Simulation summary

Ba₂UN₃ (Cmme, no. 67)
functional: r²SCAN shifted to the HSE06 gap
refractive index at 589 nm (along a): 2.84
refractive index at 589 nm (along b): 2.62
refractive index at 589 nm (along c): 2.76

CuAlSnSe₄ (I-4, no. 82)
functional: r²SCAN+rVV10 shifted to the HSE06 gap
refractive index at 589 nm (across c): 3.30
refractive index at 589 nm (along c): 3.38

Ga5P3Se2S (Pmm2)
functional: r²SCAN shifted to the HSE06 gap
refractive index at 589 nm (along a): 2.95
refractive index at 589 nm (along b): 2.95
refractive index at 589 nm (along c): 2.96

MgPtCl₆ (C2/m, no. 12)
functional: r²SCAN+rVV10 shifted to the HSE06 gap
refractive index at 589 nm (along b): 2.17
refractive index at 589 nm (at 54° from a): 2.21
refractive index at 589 nm (at 34° from c): 2.28

C₁₅H₁₆BrNO₄ (P2₁, no. 4)
functional: r²SCAN+rVV10 shifted to the HSE06 gap
refractive index at 589 nm (along b): 1.68
refractive index at 589 nm (along a): 1.72
refractive index at 589 nm (perpendicular to the ab plane): 1.78

CsGd₂Ag₃Se₅ (Cmcm, no. 63)
functional: r²SCAN+rVV10 shifted to the HSE06 gap
refractive index at 589 nm (along a): 2.96
refractive index at 589 nm (along b): 2.89
refractive index at 589 nm (along c): 3.04

Zn3AsBr3 (Pm)
functional: r²SCAN+rVV10 shifted to the HSE06 gap
refractive index at 589 nm (at 36° from a): 2.29
refractive index at 589 nm (at 35° from c): 2.30
refractive index at 589 nm (along b): 2.37

Cu₂InBS₄ (I-4, no. 82)
functional: r²SCAN shifted to the HSE06 gap
refractive index at 589 nm (across c): 2.85
refractive index at 589 nm (along c): 2.88

NaFePO4 (Pnma)
functional: r²SCAN+U shifted to the HSE06 gap
refractive index at 589 nm (along a): 1.71
refractive index at 589 nm (along b): 1.71
refractive index at 589 nm (along c): 1.72
measured: refractive index = 1.695 (maricite, at 589 nm)

CsCrOsO₆ (P312, no. 149)
functional: r²SCAN shifted to the HSE06 gap
refractive index at 589 nm (across c): 2.26
refractive index at 589 nm (along c): 2.20

BaSrSiSe4 (P21/m)
functional: r²SCAN+rVV10 shifted to the HSE06 gap
refractive index at 589 nm (nearly perpendicular to the bc plane): 2.39
refractive index at 589 nm (along b): 2.40
refractive index at 589 nm (at 7° from c): 2.44

K₂Li₂ZrO₄ (C2/m, no. 12)
functional: r²SCAN shifted to the HSE06 gap
refractive index at 589 nm (along c): 1.77
refractive index at 589 nm (along b): 1.83
refractive index at 589 nm (perpendicular to the bc plane): 1.84

BaCrV₂O₈ (P-3m1, no. 164)
functional: r²SCAN+U shifted to the HSE06 gap
refractive index at 589 nm (across c): 2.20
refractive index at 589 nm (along c): 2.27

K(O2)4 (P1)
functional: r²SCAN+rVV10 shifted to the HSE06 gap
refractive index at 589 nm (at 25° from c): 0.57
refractive index at 589 nm (at 47° from b): 0.92
refractive index at 589 nm (at 45° from b): 1.61

Na₂YSbSe₄ (P2/m, no. 10)
functional: r²SCAN+rVV10 shifted to the HSE06 gap
refractive index at 589 nm (nearly perpendicular to the ab plane): 3.00
refractive index at 589 nm (along b): 3.49
refractive index at 589 nm (at 7° from a): 3.54

P2Se (P21/m)
functional: r²SCAN+rVV10 shifted to the HSE06 gap
refractive index at 589 nm (along b): 3.20
refractive index at 589 nm (at 37° from c): 3.57
refractive index at 589 nm (at 20° from a): 4.30

FeSb₄ (C222₁, no. 20)
functional: r²SCAN shifted to the HSE06 gap
refractive index at 589 nm (along a): 5.31
refractive index at 589 nm (along b): 5.12
refractive index at 589 nm (along c): 5.30

Na₄OAt₂ (I4/mmm, no. 139)
functional: r²SCAN+rVV10 shifted to the HSE06 gap
refractive index at 589 nm (across c): 1.99
refractive index at 589 nm (along c): 2.00

Na2Ca3Si3O10 (C2/c)
functional: r²SCAN shifted to the HSE06 gap
refractive index at 589 nm (at 35° from c): 1.61
refractive index at 589 nm (along b): 1.62
refractive index at 589 nm (at 38° from a): 1.63

PbSO3 (P21/m)
functional: r²SCAN shifted to the HSE06 gap
refractive index at 589 nm (along b): 2.08
refractive index at 589 nm (at 25° from a): 2.09
refractive index at 589 nm (at 41° from c): 2.11
measured: refractive index = 2.052 (at 589 nm, immersion liquids)

C₅H₁₁ClN₄O (P2₁, no. 4)
functional: r²SCAN+rVV10 shifted to the HSE06 gap
refractive index at 589 nm (at 25° from c): 1.60
refractive index at 589 nm (along b): 1.65
refractive index at 589 nm (at 20° from a): 1.83

Li7OsO6 (P1)
functional: r²SCAN shifted to the HSE06 gap
refractive index at 589 nm (at 18° from b): 1.98
refractive index at 589 nm (at 17° from c): 2.01
refractive index at 589 nm (at 46° from a): 2.06

Pb₅S₂I₆ (C2/m, no. 12)
functional: r²SCAN+rVV10 shifted to the HSE06 gap
refractive index at 589 nm (at 17° from c): 2.85
refractive index at 589 nm (at 25° from a): 2.90
refractive index at 589 nm (along b): 3.00

Rb₂UCl₅ (Pnma, no. 62)
functional: r²SCAN+U shifted to the HSE06 gap
refractive index at 589 nm (along a): 1.74
refractive index at 589 nm (along b): 1.77
refractive index at 589 nm (along c): 1.75